When a missing sulfur atom (VS) in chalcopyrite silver aluminum sulfide is calculated with r2SCAN with HSE06 band edges, the charge-state transition level (0/2+) referenced to the VBM is 0.96 eV, the charge-state transition level (0/2+) under the CBM is 2.20 eV, the charge-state transition level (-/0) referenced to the VBM is 2.64 eV and the charge-state transition level (-/0) under the CBM is 0.51 eV.
When AuSbSe (Pc) is calculated with r2SCAN+rVV10 shifted to the HSE06 gap, the calculated absorption onset relative to the band gap is 0.17 eV, the direct absorption edge (α = 10 μm⁻¹) is 1.52 eV, the linear absorption coefficient (direct transitions, 589 nm) is 36 per μm and the theoretical maximum power conversion efficiency of a 0.5 μm thick solar cell from direct absorption is 19.2 %.
When Ta3V2W3 intermetallic (Immm) is calculated with DFT (r2SCAN), the n(Ta 5d) per atom summed over filled states is 4.0, the normalized first moment of the occupied Ta 5d projected density of states about EF is -2.17 eV, the n(V 3d) per atom summed over filled states is 3.9, the normalized first moment of the occupied V 3d projected density of states about EF is -1.40 eV, the n(W 5d) per atom summed over filled states is 5.1 and the normalized first moment of the occupied W 5d projected density of states about EF is -2.10 eV.
We ran r2SCAN+rVV10 with HSE06 band edges on I4/mmm Ba3In2O6(001) covered by Fm-3m tin telluride (100) and found that its valence band offset (SnTe relative to Ba3In2O6) is 2.64 eV and its conduction band offset (SnTe relative to Ba3In2O6) is 0.777 eV.
When Y3IrPt2In3 (P-62m) is calculated with DFT (r2SCAN), the volume-normalised absorption cross-section of a small spherical particle in water over 400–700 nm is 16 μm²/μm³ and the volume-normalised absorption cross-section of a small spherical particle in water over 700–1350 nm is 7.9 μm²/μm³.
We ran DFT (PBEsol) on Ca2Pd3Al intermetallic (R-3m) and found that its V/N is 18 Å³/atom.
We ran hybrid DFT (HSE06) on Cs3RhF6 (cesium rhodium fluoride) (Fm-3m) and found that its V/N is 22 Å³/atom.
When ZrTiC2 (Pmmn) is calculated with DFT (r2SCAN), the EPC constant λ is 0.242 and the electron mean free path at room temperature is 16.32 nm.
We ran DFT (r2SCAN) on magnesium arsenate (I-4) and found that its mh (∥ ab) is 5.4 m₀.
When CuIn2PS2 (I-4m2) is calculated with DFT (r2SCAN), the vibrational contribution to the free energy at 50 K is 35 meV per atom, the vibrational contribution to the free energy at 100 K is 31 meV per atom, the vibrational contribution to the free energy at 200 K is 11 meV per atom, the vibrational contribution to the free energy at 298 K is -18 meV per atom, the vibrational contribution to the free energy at 600 K is -151 meV per atom and the vibrational contribution to the free energy at 1000 K is -385 meV per atom.
We ran DFT (r2SCAN) on EuIr2P2 (P3221) (at 300 K) and found that its median mean free path Λ of thermal energy carriers is 54 nm, its median heat-carrier speed is 2.1 km/s and its κ-weighted median phonon relaxation time is 27 ps.
When ordered HgSn0.5Si0.5P2 (I-4) is calculated with DFT (r2SCAN), the dE_g/dP is 87.4 meV/GPa, the calculated band gap volume deformation potential is -6.48 eV, the calculated dE_g^dir/d ln V is -6.48 eV and the bulk modulus of elasticity is 74.1 GPa.
We ran r2SCAN+U on Sr3WO6 (P21/c) and found that its ρ is 6.29 g/cm3 and its energy relative to competing phases is -24 meV per atom.
We ran r2SCAN+rVV10 on C24H20BCs (I-42m) and found that its electron density-of-states effective mass is 4.2 m₀, its 300 K effective density of conduction-band states NC is 2.2e+20 cm⁻³, its ΔE to next CB is 0.11 eV, its hole effective mass mp* is 24 m₀, its hole density-of-states effective mass is 20 m₀ and its effective valence band density of states (300 K) is 2.2e+21 cm⁻³.
We ran r2SCAN+rVV10 on La4AsP2N (Cmcm) and found that its Pugh's ductility index (B/G) is 2.03, its speed of sound (longitudinal) is 4.55 km/s, its shear sound velocity is 2.48 km/s, its vm is 2.77 km/s, its characteristic Debye temperature Θ is 274 K and its glass limit of κ_lat is 0.58 W m-1 K-1.
We ran G0W0@r2SCAN on cubic PbHfO3 (Pm-3m) and found that its calculated G₀W₀ quasiparticle band gap is 3.72 eV. In experiments on PbHfO3 (perovskite, Pbam), the band gap is 3.4 eV (optical measurement).